Compound & Space group & Case & Functional & Remark & Result & expt. \\
\hline
CdZnS2 & P-4m2 & at 0.5 GPa & r²SCAN & - & hole mass (harmonic mean over directions) 0.373 m_e & - \\
trigonal Lu$_2$H$_2$TeSe & P3m1, no. 156 & - & r2SCAN, Reuss's bound at 300 K & - & Reuss bulk modulus at 300 K by r2SCAN 78.9 GPa & - \\
orthoferrite SmFeO$_3$ & Pnma, no. 62 & - & HSE06 & 4f moments left out & net magnetic moment 0.00 μB/atom & saturation moment per atom = 0.0082 μB (orthoferrite, in a saturating field, weak ferromagnetic moment of canted antiferromagnet) \\
tetragonal Ta$_2$W$_5$Ru & P4/mmm, no. 123 & - & PBE & - & net magnetic moment 0.00 μB/atom & - \\
trigonal Al$_2$BP$_3$ & P3m1, no. 156 & - & HSE06 & - & calculated band gap 1.66 eV & - \\
MgAl2H8 & P2 & - & HSE06 & - & calculated band gap 4.70 eV & - \\
cubic La$_4$P$_3$Se & Pm-3m, no. 221 & - & PBEsol & - & formation energy -1.73 eV/atom & - \\
ScFeGe & P-62m & - & PBE & - & largest atomic moment 2.10 μB; magnetisation 0.00 T; size of the spin polarisation at Fermi level 0.0 %; lead of parallel spins over the best other order -28 meV per magnetic atom & ordered moment = 0.53 μB (hexagonal Fe2P-type, single crystal, for Fe, 4 K, single-crystal neutron diffraction) \\
cubic ordered YSb$_{0.75}$P$_{0.25}$ & Pm-3m, no. 221 & - & HSE06 & - & calculated band gap 0.00 eV & - \\
periclase (MgO) & - & +2.4% biaxial strain in the (001) plane & PBEsol & without LO-TO splitting & highest zone-center phonon frequency 438 cm-1 & unstrained MgO (rocksalt, Fm-3m): highest zone-centre phonon = 396 cm⁻¹ (single crystal, 300 K, infrared spectroscopic ellipsometry) \\
MnP-type NiGe & - & - & PET-OMAD, quasi-harmonic to first order (on a structure that the potential relaxed and DFT didn't) & - & mean linear thermal expansion at 300 K by a learned potential 13.3 10⁻⁶/K; thermal expansion along a at 300 K by a learned potential 15.4 10⁻⁶/K; thermal expansion along b at 300 K by a learned potential -7.1 10⁻⁶/K; thermal expansion along c at 300 K by a learned potential 31.6 10⁻⁶/K & - \\
NaTaN2 & R-3m & - & r2SCAN+rVV10 & - & density 8.18 g/cm³; energy above competing phases -174 meV/atom; cohesive energy 5.93 eV/atom & - \\
coesite (SiO$_2$) & - & - & r²SCAN & - & calculated band gap 6.53 eV & SiO2 (phase not stated): band gap = 9.0 eV (300 K) \\
cubic CeO$_2$ & - & +2% biaxial strain in the (001) plane & PBEsol & - & lowest optical phonon at the zone centre (negative if imaginary) 255.3 cm⁻¹ & - \\
WS$_2$ (dopant: Ta, doping density: 10^20.6/cm³, growth: 800 °C at anion share 1) & - & - & VASP (PBEsol with hybrid band edges) & - & log10 of the holes per cm³ 20.60; supersaturation 0.440 eV & - \\
O3-NaRhO$_2$ & R-3m, no. 166 & -4.5% biaxial strain in the (0001) plane & WC & - & energy relative to the unstrained cell 42.87 meV/atom; mean in-plane stress, positive in tension -14.27 GPa & - \\
monoclinic CsMn$_3$O$_6$ & Cm, no. 8 & - & r2SCAN+U & - & density 4.17 g/cm³ & - \\
trigonal ordered Mg$_{0.5}$Cd$_{0.5}$Te & P3m1, no. 156 & - & PBEsol & - & lattice constant a 4.575 Å; lattice constant c 7.463 Å; density 4.810 g/cm³; mean distance to the nearest neighbour 2.796 Å & - \\
zinc-blende GaAs & - & at 1 GPa & PBE & - & calculated smallest direct gap 0.173 eV & GaAs (cubic, F-43m) at ambient pressure: band gap = 1.35 eV \\
tetragonal RbFeO$_2$ & P4$_1$2$_1$2, no. 92 & - & r²SCAN & - & volume 17.1 Å³/atom & RbFeO2 (Pbca): volume = 16.86 Å³/atom (298 K, diffraction) \\
rhombohedral TaTe$_2$ & R-3m, no. 166 & sheet, 3 layers & PBE+D3(BJ) & - & cleavage energy 0.62 J/m2 & - \\
AlSb, doped with 10^19 cm⁻³ Zn, grown at 800 °C with anion share 0.5 & - & - & our DFT code (r2SCAN) & - & log10 of the holes per cm³ 19.00; acceptor level 0.0334 eV; log10 of the solubility per cm³ 20.40; supersaturation -0.665 eV & - \\
tetragonal Ni$_3$Cu$_2$Be$_4$Zn$_2$(001) slab & I4/mmm, no. 139 & no spin & r²SCAN & - & work function 4.54 eV & - \\
orthorhombic ordered Cd$_{0.5}$Hg$_{0.5}$Se$_{0.25}$S$_{0.25}$Te$_{0.5}$ & Pmm2, no. 25 & 2 + 2 superlattice & PBEsol & - & volume 30.5 Å³/atom & - \\